{"formula": "BaPtSi3 (BaNiSn3 type, I4mm, Z = 2)", "source": "experimental", "unit cell volume [Å³]": 193.9}
{"formula": "RbHgF3 (Pm-3m, Z = 1)", "source": "experimental", "unit cell volume [Å³]": 89.31}
{"formula": "SnNNd3 (cubic antiperovskite, Pm-3m, 5 atoms per cell)", "source": "experimental", "unit cell volume [Å³]": 121.1}
{"formula": "NiH12Br2O14 (P-3, 29 atoms per cell, diffraction)", "source": "experimental", "unit cell volume [Å³]": 277}